| Compound | Symmetry | System | expt. | Method | Remark | Result |
|---|---|---|---|---|---|---|
| Sc2Zr3Ti3P4 | #25 | 1/1 SL | - | PBEsol | - | volume 16.6 Å³ per atom |
| LaPdAl | #187 | - | - | HSE06 | without LO-TO splitting | top optical phonon 266 cm⁻¹ |
| maslovite (BiPtTe) | - | - | - | r2SCAN+rVV10, harmonic | - | root-mean-square displacement of Te along one axis at 298 K by r2SCAN with dispersion forces 0.0876 Å |
| PbZn2CdSe2Te2 | #8 | - | - | PBEsol | - | energy of formation -0.39 eV per atom |
| AuRhSnS3 | #63 | temp. 300 K | - | r2SCAN | - | median speed (heat carriers along the worst direction) 1.3 km/s; median lifetime (heat carriers along the worst direction) 15 ps |
| Ti5TaPt2 | #115 | - | - | r2SCAN | - | mean Bader basin volume (Ti) 11.5 Å³; mean Bader basin volume (Ta) 18.1 Å³; mean Bader basin volume (Pt) 26.7 Å³ |
| Cu2CdSiS4 | I-42m | - | Cu2CdSiS4 (Pmn21): volume 19.24 Å³/atom (diffraction) | PET-OMAD-S (machine-learned potential) | - | volume 18.6 Å³ per atom |
| DyBi2O4I | #123 | p-type carriers | - | r2SCAN + spin-orbit coupling | - | Seebeck coefficient at 600 K (doping 1e+18 per cm³) 683 μV/K; Seebeck coefficient at 600 K (doping 1e+19 per cm³) 484 μV/K; Seebeck coefficient at 600 K (doping 1e+20 per cm³) 287 μV/K; Seebeck coefficient at 600 K (doping 1e+21 per cm³) 108 μV/K |
| BeO(11−20) covered by RuAl(110) | - | - | - | r2SCAN+rVV10 | this method failed a lab check: a work of adhesion's change between two substrates | work of separation 0.98 J/m²; work of adhesion (at most twice the metal's surface energy) 0.98 J/m²; contact angle 130 degrees |
| Au3Te6BrCl2 | #1 | - | - | r2SCAN+D3(BJ) | - | bulk modulus 37 GPa |
| Si | - | C_Si-Cl_i associate | - | HSE06 | - | binding energy (positive if they attract) (C_Si(0) + Cl_i(+1) → C_Si–Cl_i(+1)) 0.40 eV; binding energy (positive if they attract) (C_Si(0) + Cl_i(0) + e⁻ → C_Si–Cl_i(-1)) 0.56 eV |
| Sr2MgCu2 | P4/mbm | - | - | r2SCAN | - | unscreened plasma energy of free electrons 4.03 eV; least unscreened plasma energy over polarisations 3.70 eV; lowest plasmon 7.16 eV; plasmonic quality −ε1/ε2 at 633 nm 1.6; sunlight absorbed by an opaque piece 31 %; daylight through a 10 nm film 49 % |
| SrAu11Sn | #12 | - | - | r2SCAN | - | resistivity times mean free path along worst axis 22.0 ×10⁻¹⁶ Ω m² |
| BaRu2Ga5 | #71 | biaxially strained by +1% in the (001) plane | - | PBEsol | - | density of states within about 0.2 eV of the Fermi level 0.640 states/eV per atom; energy relative to the unstrained cell 1.505 meV/atom; mean in-plane stress, positive in tension 1.287 GPa |
| Sb4AlNAs4 | #82 | uniaxial [110] strain of +1%, laterally clamped | - | PBEsol | - | lowest optical phonon at the zone centre (negative if imaginary) 49.30 cm⁻¹ |
| Sc2CoPt | P4/mmm | - | - | r2SCAN | - | wavelength (dip in reflectance) 540 nm; reflectance (dip in reflectance) 39 % |
| α-PbO | P4/nmm | neutral O vacancy, O-rich | - | r2SCAN+rVV10 | - | defect formation energy 3.82 eV |
| C14H12O8Zn2 | #88 | - | - | r2SCAN+rVV10 | - | field gradient Vzz (Zn) -4.73 ×10²¹ V/m²; field gradient's asymmetry (Zn) 0.24; quadrupole coupling size (Zn) 13.9 MHz; highest NQR line (Zn) 4.14 MHz |
| SnO2 | #164 | - | SnO2 (P42/mnm): electron mass 0.3 m_e (density-of-states) | rev-vdW-DF2 | - | mean electron mass 0.27 electron masses |
| La2Zn3 | #43 | - | - | r2SCAN | - | colour CIELAB (L*) 85; colour CIELAB (a*) -2; colour CIELAB (b*) 4; colour CIELAB (C*) 4 |
| CuScSnSe3 | C2/m | - | - | r2SCAN | - | energy above hull 99 meV/atom; cohesive energy 4.05 eV/atom; density 5.71 g/cm³; formation energy with spin-orbit coupling -0.919 eV/atom |
| CsGdO2 | #194 | - | - | SOGGA | - | volume 18.4 Å³ per atom |
| SrMgNI | #164 | - | - | PET-MAD-S 1.6 (machine-learned potential) | - | lowest optical phonon at the zone centre (negative if imaginary) 47.48 cm⁻¹ |
| tetragonal CuBS2(101) covered by cubic SrO(100) | - | - | - | r2SCAN+rVV10 with HSE06 band edges | - | valence offset (film less substrate) -1.02 eV; conduction offset (film less substrate) 1.02 eV |